compound & symmetry & case & functional & remark & result & experiment \\
\hline
LaPtCuAl$_5$ & Imm2 & - & r²SCAN & - & R at λ = 450 nm 60 %; R at λ = 550 nm 61 %; R at λ = 633 nm 58 %; R at λ = 650 nm 57 % & - \\
wurtzite InSb & P63mc & +2.4% uniaxial strain along [0001] & SCAN & - & V/N 35.2 Å³ per atom & unstrained InSb (F-43m): volume = 33.98 Å³/atom (diffraction) \\
Y$_2$RhSi$_3$ & P6$_3$/mmc & - & r²SCAN & - & average Bader volume per Y atom 15.1 Å³; average Bader volume per Rh atom 23.6 Å³; average Bader volume per Si atom 20.1 Å³ & - \\
C$_{10}$H$_{10}$Br$_4$MnN$_2$ & C2/c & - & r²SCAN+rVV10 & - & energy above the convex hull 178 meV atom⁻¹; cohesive energy of the solid 4.67 eV atom⁻¹; calculated density 2.67 g/cm³ & - \\
La$_4$Cu$_4$O$_4$SSe$_3$ & P4mm & uniaxial strain ε = -0.8% along [110] & HSE06 & - & theoretical lowest direct bandgap 2.772 eV; direction-averaged hole mass m$_h$ (harmonic mean) 0.632 m_0 & - \\
TiTaCrCo & F-43m & - & r²SCAN & - & absorptive part of the interband relative permittivity at 0.5 eV 63; absorptive part of the interband relative permittivity at 0.75 eV 65; absorptive part of the interband relative permittivity at 1 eV 55; absorptive part of the interband relative permittivity at 1.25 eV 40; absorptive part of the interband relative permittivity at 1.5 eV 33; absorptive part of the interband relative permittivity at 2 eV 29 & - \\
Ti$_2$PtAl & I4/mmm & - & r²SCAN & - & ΔH$_f$ -0.70 eV atom⁻¹ & - \\
Cs$_5$Eu$_2$F$_{13}$ & C2/m & - & r²SCAN & - & magnetization M 0.50 μB/atom & - \\
Sr$_2$CaP$_4$ & Fdd2 & holes & HSE06 + SOC & - & thermopower at 600 K for a doping level of 1e+18 cm⁻³ 727 μV/K; thermopower at 600 K for a doping level of 1e+19 cm⁻³ 529 μV/K; thermopower at 600 K for a doping level of 1e+20 cm⁻³ 330 μV/K; thermopower at 600 K for a doping level of 1e+21 cm⁻³ 135 μV/K & - \\
MoRe$_4$C$_3$ & P-6m2 & dilute O solute & r²SCAN & - & solution energy of O on the C site -1.60 eV; enthalpy of solution of O substituting for C at the solubility limit 1.52 eV; volume change per O atom substituting for C 0.0 Å³ & - \\
TaVO$_5$ & P2$_1$/c & Co$_{Ta}$ defect, at (0.06, 0.25, 0.36) on a 4e lattice site & r²SCAN with HSE06 band edges & - & (3+/-) CTL above the VBM 1.19 eV; (3+/-) CTL below the CBM 2.41 eV; (-/2-) CTL above the VBM 1.43 eV; (-/2-) CTL below the CBM 2.18 eV; (2-/3-) CTL above the VBM 2.87 eV; (2-/3-) CTL below the CBM 0.73 eV & - \\
SrCu$_4$Zn$_8$ & I4/mmm & - & r²SCAN & - & electric field gradient V$_{zz}$ at Sr 4.55 ×10²¹ V/m²; Sr quadrupolar asymmetry parameter η$_Q$ 0.00; magnitude of C$_Q$(Sr) 33.6 MHz; maximum strontium nuclear quadrupole resonance (NQR) frequency 5.60 MHz; electric field gradient V$_{zz}$ at Cu -2.03 ×10²¹ V/m²; Cu quadrupolar asymmetry parameter η$_Q$ 0.10 & - \\
Ca2MgAs2 & Cmc21 & holes & r²SCAN + SOC & - & thermopower at 900 K for a doping level of 1e+18 cm⁻³ 672 μV/K; thermopower at 900 K for a doping level of 1e+19 cm⁻³ 475 μV/K; thermopower at 900 K for a doping level of 1e+20 cm⁻³ 284 μV/K; thermopower at 900 K for a doping level of 1e+21 cm⁻³ 128 μV/K & - \\
a-Hf-Te-O (cation ratio Hf:Te = 10:90) & - & - & r²SCAN+rVV10 & a learned potential made the glass & mass density (ρ) 5.85 g/cm³ & - \\
4H-SiC with an amorphous Zn$_{0.9}$Hf$_{0.1}$O$_{1.1}$ overlayer & - & - & r²SCAN & a learned potential made the glass & ρ (insulator) 5.945 g/cm³; insulator's high-frequency relative permittivity ε$_∞$ 4.163 & - \\
RbAuPo & P6$_3$/mmc & - & r²SCAN+rVV10 & - & magnetization M 0.00 μB/atom & - \\
CaMgSn2Al & I-4m2 & - & optB88-vdW & - & density of states N(E) averaged over approximately E$_F$ ± 0.2 eV 0.335 states/eV per atom & - \\
Ti$_3$SnO$_8$ & C222 & - & rigid-ion Morse (force field) & - & maximum phonon frequency at Γ (simulation cell) 877.6 cm-1; mixing energy relative to TiO$_2$ and SnO$_2$ in the I41/amd structure 5.001 meV atom⁻¹ & - \\
Ca(OH)$_2$-II & - & - & r²SCAN & - & oxygen 2p occupation number per atom 5.2; mean energy of the filled oxygen 2p states measured from the valence band edge -1.84 eV; hydrogen 1s occupation number per atom 0.3; mean energy of the filled hydrogen 1s states measured from the valence band edge -4.76 eV & - \\
GdYAg$_2$Se$_4$ & Cmm2 & - & r²SCAN & - & Curie–Weiss temperature -4.8 K & - \\
C18H30Ni2O24Zn & C2 & - & r²SCAN+U+rVV10 & - & magnitude of C$_Q$(Ni) 8.51 MHz; maximum nickel nuclear quadrupole resonance (NQR) frequency 4.38 MHz & - \\
VMo$_2$C$_2$ & R-3m & - & phonons alone in r²SCAN, at 300 K & - & electronic mean free path ℓ at T = 300 K from r²SCAN, with any spin–orbit coupling correction included 3.4 nm; phonon-limited electrical resistivity at 300 K 29.40 μΩ cm & - \\
Cu$_3$GeO$_2$(PO$_4$)$_2$ & P2$_1$/m & temperature: 300 K & r²SCAN & - & 50% thermal conductivity accumulation frequency 52 cm-1 & - \\
InIr$_2$O$_6$ & P2$_1$/m & - & r²SCAN & - & energy offset ΔE to the next same-spin valence band 0.00 eV & - \\